Compound, Symmetry, System, Theory, Result, experimental value
Zn3V2O8, Cmce, "In substituting for Zn (site 1 of 2), 1 in 6", r2SCAN meta-GGA, calculated widest band gap in the vicinity of the Fermi level 2.652 eV; calculated gap between the highest occupied and lowest unoccupied levels 0.048 eV, "undoped Zn3V2O8 (Cmce): band gap = 2.96 eV (powder, UV-vis absorption edge with integrating sphere)"
rhombohedral InS, "R3m, #160", hole carriers, r2SCAN+SOC, thermopower at 300 K for a doping level of 1e+18 cm⁻³ 465 μV/K; thermopower at 300 K for a doping level of 1e+19 cm⁻³ 270 μV/K; thermopower at 300 K for a doping level of 1e+20 cm⁻³ 103 μV/K; thermopower at 300 K for a doping level of 1e+21 cm⁻³ 25 μV/K, -
monoclinic In3AsS3, "Cm, #8", at 600 K, r2SCAN+rVV10, a-axis lattice thermal conductivity 0.91 W m-1 K-1; lattice thermal conductivity κl in the b direction 1.4 W m-1 K-1; κph ∥ c 0.71 W m-1 K-1, -
monoclinic Ba2Ti3O8, "C2/m, #12", -, r2SCAN meta-GGA, density ρ 4.83 g/cc; formation energy with respect to competing phases 77 meV atom⁻¹; cohesion energy 6.45 eV per atom, Ba2Ti3O8 (phase not stated): density = 5.91 g/cm³
hexagonal Mo2Mn3Ni, "P6_3/mmc, #194", -, r2SCAN meta-GGA, shear modulus G 102 GPa; Young's modulus (Y) 253 GPa; Poisson's ratio ν 0.23; density ρ 8.66 g/cc; inverse volume compressibility 156 GPa; Ranganathan–Ostoja-Starzewski anisotropy index 0.08, -
tetragonal SiSe2, "P-4m2, #115", "2D form, 1 layer", HSE06+D3, energy of cleavage 0.18 J/m², -
monoclinic Y2PdAu, "P2_1/m, #11", -, r2SCAN meta-GGA, stiffness coefficient c46 -0.9 GPa, -
film of CuZn(110) on C-terminated tungsten carbide-type MoC(0001), -, -, r2SCAN+rVV10, ideal work of separation (W_sep) 4.05 J/m²; Wad (capped at 2γ_metal) 3.23 J/m²; equilibrium wetting angle θeq 0 °; vertical distance across the interface 1.49 Å, -
hexagonal Ti4Fe2AlC5, "P6_3/mmc, #194", "double counting: fixed, bands: r2scan, kelvin: 600", "r2SCAN+DMFT at 600 K with a fixed double counting, paramagnetic", "DMFT bandgap Eg in the PM phase 0.0 eV; DFT+DMFT mass enhancement factor 1.26; linear specific-heat coefficient γ (DMFT, per f.u.) 7.9 mJ/(mol K²); largest dynamically screened local magnetic moment along a single axis in the paramagnetic phase (DMFT) 0.24 Bohr magnetons; largest equal-time local moment ⟨m_z²⟩^(1/2) from dynamical mean-field theory (DMFT) 1.70 Bohr magnetons", -
tetragonal Sr3Fe2O4Cl2, "I4/mmm, #139", at 300 K, r2SCAN+U, median group speed of heat-carrying modes in the direction of poorest heat conduction 1.5 km s⁻¹; median τ of heat-carrying phonons along the direction of lowest κ 8.1 ps, -
rhombohedral Fr2NbTe3O12, "R-3m, #166", -, r2SCAN meta-GGA, ΔEf -1.65 eV per atom, -
Cs3B6H12Se4Br, P63mc, at 300 K, r2SCAN meta-GGA, median group velocity of heat-carrying phonons 1.3 km s⁻¹, -